Calculated properties

Compound & Space group & Case & Functional & Remark & Result & observed \\
\hline
Hf$_2$CoCu & P2$_1$/m & - & r²SCAN & - & B$_0$ 151 GPa & - \\
Rh$_4$Pd$_2$Sn$_2$B & I4/mmm & - & r²SCAN & - & zz component of the Sn electric-field-gradient tensor in its principal axis system -3.25 ×10²¹ V/m²; Sn quadrupolar asymmetry parameter η$_Q$ 0.00; zz component of the B electric-field-gradient tensor in its principal axis system 0.63 ×10²¹ V/m²; B quadrupolar asymmetry parameter η$_Q$ 0.00; magnitude of the B quadrupole coupling constant 0.619 MHz; highest B NQR frequency 0.310 MHz & - \\
Y$_3$BiSb$_2$ & Immm & - & r2SCAN+rVV10 & - & Y 4d contribution to N(E$_F$) in states per eV per Y atom 0.14; Bi 6s contribution to N(E$_F$) in states per eV per Bi atom 0.00; Bi 6p contribution to N(E$_F$) in states per eV per Bi atom 0.094; Sb 5s contribution to N(E$_F$) in states per eV per Sb atom 0.00; Sb 5p contribution to N(E$_F$) in states per eV per Sb atom 0.079 & - \\
(10$\bar{1}$7)-oriented Ti$_{12}$W$_{16}$C$_{19}$ surface & R3m & - & r²SCAN & - & surface energy per unit area 2.45 J/m2 & - \\
ordered InAs$_{0.75}$P$_{0.25}$ & P$\bar{4}$3m & - & HSE & - & calculated minimum vertical gap between the valence and conduction bands 0.66 eV; calculated band gap with SOC 0.55 eV & - \\
Cd3AsI3 & Pm & - & r2SCAN+rVV10 & - & convex hull distance ΔE$_{hull}$ 15 meV per atom; atomization energy per atom 2.13 eV per atom; density 5.13 g/cc; E$_{form}$ (SOC) -0.491 eV per atom & - \\
TlGeF$_3$ & P2$_1$/m & - & r2SCAN+rVV10 & - & shortest Ge–F bond length 1.84 Å; shortest Tl–F bond length 2.78 Å & - \\
Pb$_3$CdTe$_4$ & R$\bar{3}$m & - & r2SCAN+rVV10 & - & volume 32.4 Å3/atom & - \\
TiMoZn4 & P4/mmm & - & MACE-MPA-0 (machine-learned potential) & doubtful: it relaxed to a cell whose proportions differ from the given one's by over 8% & min. optical phonon freq. at Γ (imag. as negative) 86.62 1/cm & - \\
LaAg8Zn4 & I4/mmm & Mg substituting for Ag (12-fold site), 12.5% Mg & r²SCAN & - & unit cell dimension a 9.450 Å; length of lattice vector c 5.208 Å; avg. dopant–NN distance (12 neighbors) 2.937 Å; relative change in mean atomic volume 0.851 % & - \\
Co$_4$As$_3$S$_5$ & R3 & - & r²SCAN & - & average QTAIM charge of Co 0.51 e; average QTAIM charge of As 0.19 e; average QTAIM charge of S -0.52 e & - \\
antiperovskite Sr3SnO & Pm-3m & holes & HSE06+SOC & - & thermopower at 600 K for a doping level of 1e+18 cm⁻³ 12 uV/K; thermopower at 600 K for a doping level of 1e+19 cm⁻³ 101 uV/K; thermopower at 600 K for a doping level of 1e+20 cm⁻³ 76 uV/K & - \\
R-3m KLaS2(10-14) on R-3m RbSmS2(10-14) & - & - & r2SCAN+rVV10 with HSE06 band edges & 4f levels left out & hole barrier from KLaS$_2$ into RbSmS$_2$ -0.280 eV; electron barrier from RbSmS$_2$ into KLaS$_2$ 0.0756 eV & - \\
Y$_3$RhIr$_2$Zn$_2$Sn & Amm2 & - & r²SCAN & - & calculated band gap with SOC 0.00 eV & - \\
Ag$_2$AuSbSe$_4$ & I$\bar{4}$ & - & r2SCAN+rVV10 & - & DOS(E$_F$) 0.024 per eV per atom & - \\
BaZn(CO$_3$)F$_2$ & P6$_3$/m & S$_\text{F}$ & r2SCAN with HSE06 band edges & further charges may be stable & emission FWHM at 300 K for electron capture in charge state 0 0.65 eV & - \\
CsBiSn$_2$Br$_8$ & P$\bar{1}$ & - & r2SCAN+rVV10 & - & volume 36.5 Å3/atom & - \\
Ti$_3$SiC & Cmcm & - & r²SCAN & - & ε″ (interband, 0.5 eV) 43; ε″ (interband, 0.75 eV) 21; ε″ (interband, 1 eV) 19; ε″ (interband, 1.25 eV) 21; ε″ (interband, 1.5 eV) 19; ε″ (interband, 2 eV) 16 & - \\
Ca$_3$Ir$_2$Sn$_4$ & C2/m & - & r²SCAN & - & ε″ (interband, 0.5 eV) 50; ε″ (interband, 0.75 eV) 37; ε″ (interband, 1 eV) 29; ε″ (interband, 1.25 eV) 22; ε″ (interband, 1.5 eV) 20; ε″ (interband, 2 eV) 12 & - \\
CoPt (001) (P4/mmm)/ZnTe (100) (F$\bar{4}$3m) & - & - & r2SCAN+rVV10 & this method failed a lab check: work of separation & work per unit area to separate the interface into two free surfaces 2.01 J/m2 & - \\
BaSiO3 & R-3m & interstitial Si & r2SCAN with HSE06 band edges & further charges may be stable & (2+/4+) charge transition level above the VBM 1.66 eV; (2+/4+) charge transition level below the CBM 3.65 eV; (+/2+) charge transition level above the VBM 3.96 eV; (+/2+) charge transition level below the CBM 1.35 eV; (0/+) charge transition level above the VBM 4.14 eV; donor ionization energy (0/+) 1.17 eV & - \\
ordered Cd$_{0.2}$Zn$_{0.8}$Se & R3m & ε$_{biax}$ = -1.5% in the (0001) plane & revM11 & doubtful: the k-mesh, or the interpolation on it, may be too coarse & calculated direct band gap 7.703 eV & Cd0.2Zn0.8Se (alloy, zincblende, F-43m): band gap 2.37 eV (film, 300 K, spectroscopic ellipsometry) \\
La2InAl2 & P4/mbm & - & r²SCAN & metallic, and in good metals electrons carry most of the heat & Pugh ratio (K/G) 2.12; longitudinal wave velocity 4.00 km/s; shear-wave speed c$_s$ 2.15 km/s; average speed of sound 2.40 km/s; Debye temperature 237 K; minimal lattice thermal conductivity (k$_{min}$) 0.51 W m-1 K-1 & - \\
PtCoO$_2$ contact to ZnS (110) & - & - & r2SCAN with HSE06 band edges & this method failed its lab check & n-type Schottky barrier height 2.17 eV; p-type Schottky barrier height 1.19 eV & - \\